formula	symmetry	case	expt.	theory	result
open-framework Si (Si24)	-	-	density 2.163 g/cm³ (Si24), bulk modulus 91 GPa (powder, synchrotron X-ray diffraction in a diamond anvil cell); Si (Fd-3m): shear modulus 64.1 GPa; Si (cubic, Fd-3m): Poisson's ratio 0.28; Si (phase not stated): Young's modulus 160 GPa (polycrystal, microscale structure)	DFT-r2SCAN	shear modulus G 59.7 GPa; elastic modulus 147 GPa; Poisson's ratio σ 0.23; crystal density 2.25 g cm⁻³; K 91.2 GPa; universal anisotropy factor A$_U$ 0.18
BaNi2(AsO4)2	R-3	(0001) surface, ending in half a plane of Ba over O, from the bulk band edges	-	r²SCAN+U	CBM depth below vacuum 1.41 eV
NiCoGe2Si2	R3m	-	-	AM05	electronic density of states near the Fermi level (within about 0.2 eV) 0.219 states/eV per atom
HoCoSi2	Cmcm	-	-	DFT-r2SCAN	5d-projected electron count per Ho site in the occupied bands 2.3; centroid of the occupied Ho 5d PDOS (E$_F$ = 0) -2.98 eV; 3d-projected electron count per Co site in the occupied bands 8.1; centroid of the occupied Co 3d PDOS (E$_F$ = 0) -1.77 eV; 3p-projected electron count per Si site in the occupied bands 2.9; centroid of the occupied Si 3p PDOS (E$_F$ = 0) -3.68 eV
Ru$_3$Ta$_2$La	P4/mmm, tetragonal	-	-	DFT-r2SCAN	ρλ product along [001] 13.28 10⁻¹⁶ Ω m²
BaPaP$_2$O$_8$	C2/c, monoclinic	-	-	DFT-r2SCAN	theoretical lowest direct bandgap 1.18 eV
LaFeCuSi2	I-4m2	-	-	DFT-r2SCAN	average atomic basin volume of lanthanum from Bader analysis 20.6 Å³; average atomic basin volume of iron from Bader analysis 14.0 Å³; average atomic basin volume of copper from Bader analysis 14.3 Å³; average atomic basin volume of silicon from Bader analysis 18.4 Å³
SnAg$_4$Au	C2/m, monoclinic	-	-	DFT-HSE06	lowest Γ-point phonon frequency excluding acoustic modes (imaginary reported as negative) 54.42 1/cm